Calculated properties

ZrSn2S3Se3 in R3, rhombohedral
functional: r2SCAN+D3(BJ)
hole mass (harmonic mean over directions): 0.456 m_e

barium platinum zinc germanide (Ba2Pt6ZnGe) in C2/m, monoclinic
functional: DFT (r2SCAN)
remark: metallic, and in good metals electrons carry most of the heat
bulk over shear modulus: 2.80
longitudinal sound speed: 3.48 km/s
transverse sound speed: 1.71 km/s
mean sound speed: 1.92 km/s
Debye temperature: 204 K
minimum lattice thermal conductivity: 0.49 W/(m K)

TbMg(100) deposited on SrTiO3(100)
functional: r2SCAN+rVV10
shortest distance across: 2.39 Å
interface dipole: -1.00 eV

vertical Mo0.5W0.5Se2/PtSSe heterostructure of monolayers
functional: r2SCAN+rVV10
binding energy: 16.03 meV/Å²
spacing: 3.525 Å
interface dipole: -0.042 eV

BaCaAlTaO6 in F-43m, cubic
functional: DFT (r2SCAN)
density: 6.65 g/cm³
energy above competing phases: 63 meV/atom
cohesive energy: 6.55 eV/atom

Y-Rh-Cu-Au compound YRhCuAu in Pmmm, orthorhombic
functional: DFT (r2SCAN)
interband ε2 (0.5 eV): 8.8
interband ε2 (0.75 eV): 16
interband ε2 (1 eV): 28
interband ε2 (1.25 eV): 37
interband ε2 (1.5 eV): 44
interband ε2 (2 eV): 28

KNa(BH4)2 in R-3m, rhombohedral
functional: DFT (r2SCAN)
energy of formation: -0.4 eV/atom

SrNi2Al9 in P6/mmm, (10-11) surface, no spin
functional: DFT (r2SCAN)
surface energy: 1.1 J/m2

potassium copper plutonium oxide (K4CuPu3O12) in Im-3m, cubic
functional: DFT (r2SCAN)
site moments (Cu): 0.12 μB

vertical GaSe/MgPSe3 heterostructure of monolayers
functional: r2SCAN+rVV10
binding energy: 11.80 meV/Å²
spacing: 3.608 Å
interface dipole: 0.017 eV

CaGeO3 perovskite in Pnma, orthorhombic
functional: r2SCAN+D3(BJ)
static permittivity: 17
measured: static permittivity 25 (perovskite, approximate, decompressed high-pressure phase, infrared reflectivity)

BeZnSi2As4 in I-4
functional: DFT (r2SCAN)
hole Frohlich coupling: 0.131
hole polaron binding: 5.8 meV
mean longitudinal polar phonon: 45 meV

rubidium potassium neptunium sulfide (Rb3K2NpS6) in C2/m, monoclinic
functional: r2SCAN+rVV10
energy of formation: -1.3 eV/atom

Sr5Ca3Te8 in R-3m
functional: r2SCAN+rVV10
nearest neighbours (Ca–Te): 3.22 Å
nearest neighbours (Sr–Te): 3.28 Å

zinc titanium oxide (ZnTiO3) in Cmc21, orthorhombic
functional: DFT (r2SCAN)
computed smallest direct gap: 2.871 eV
measured: ZnTiO3 (R-3): band gap 3.1 eV

calcium indium vanadium fluoride (CaInVF6) in P312, trigonal, uniaxial strain ε = +1% along [0001]
functional: PET-OMat-S (machine-learned potential)
energy relative to the unstrained cell: 0.098 meV/atom
uniaxial stress, positive in tension: 0.177 GPa

CrMg2AuN in P4/mmm
functional: MVS
remark: not the ground state
net moment: 0.6 μB/atom

rubidium iron selenide (RbFeSe2) in C2/c, monoclinic, v_Fe (q = 0) center, periodic cell with 32 atoms
functional: r2SCAN+rVV10
net spin moment of the cell: 2 μB
largest spin moment on one atom: 3.434 μB

Ba4InN2 in C2/m
functional: r2SCAN+rVV10
density: 5.05 g/cm³
energy above competing phases: 85 meV/atom
cohesive energy: 3.60 eV/atom
states at Fermi level: 0.20 per eV per atom

YAgSe2 in P212121, interstitial H
functional: r2SCAN with HSE06 band edges
transition level above valence band (+1/-1): 1.11 eV
transition level below conduction band (+1/-1): 0.94 eV

yttrium vanadium nitride (Y3V2N6) in I4/mmm, tetragonal
functional: DFT (r2SCAN)
reflectance (450 nm): 40 %
reflectance (550 nm): 38 %
reflectance (633 nm): 36 %
reflectance (650 nm): 36 %

Pd-Ga-Sn compound Pd9GaSn2 in P4/mmm, tetragonal
functional: DFT (r2SCAN)
interband ε2 (3 eV): 12
interband ε2 (5 eV): 5.1

Hg2Pt3O8 in R-3m
functional: r2SCAN + spin-orbit coupling
valence spin splitting: 0.00 meV
valence spin splitting coefficient α: 0.00 eV Å
conduction spin splitting: 0.00 meV
conduction spin splitting coefficient α: 0.00 eV Å

Sc-Mg-Fe compound Sc6MgFe2 in Immm, orthorhombic
functional: DFT (r2SCAN)
mean Bader charge (Sc): 1.01 e
mean Bader charge (Mg): -1.16 e
mean Bader charge (Fe): -2.44 e

NiSn(BO3)2 in R-3, at 300 K
functional: r2SCAN+U
lattice thermal conductivity (a): 18 W/(m K)
lattice thermal conductivity (b): 18 W/(m K)
lattice thermal conductivity (c): 15 W/(m K)

Mo-Rh compound Mo3Rh in Immm, orthorhombic
functional: DFT-PBEsol
volume: 15 Å³/atom

copper iron oxide (CuFeO2) in P63/mmc, hexagonal, moments alternating up-down-up-down
functional: MN15-L
net moment: 0.0 μB/atom
measured: CuFeO2 (delafossite, rhombohedral, R-3m): saturation moment per atom 1.25 μB (powder, in a saturating field, 8 K, pulsed-field magnetization)

In0.0625Al0.9375P/GaP on GaP(001)
functional: HSE06 + spin-orbit coupling
electron barrier from the first layer into the second: 0.560 eV
hole barrier from the first layer into the second: -0.491 eV
computed first layer's gap: 2.150 eV
computed second layer's gap: 2.218 eV

thallium cerium plutonium sulfide (Tl3CePu2S6) in C2/m, monoclinic
functional: r2SCAN+rVV10
computed least direct gap: 0.20 eV
computed band gap with spin-orbit coupling: 0.25 eV

BNH5I in Cmc21, orthorhombic
functional: rev-vdW-DF2
volume: 12 Å³/atom

Pd-Au-In compound PdAu2In in I-4m2, tetragonal
functional: hybrid DFT (HSE06)
lowest optical phonon at the zone centre (negative if imaginary): 81.47 cm⁻¹

strontium manganese iodide (SrMnI4) in C2/m, monoclinic
functional: hybrid DFT (HSE06)
sizes of the largest moments within atomic spheres (Mn): 4.65 μB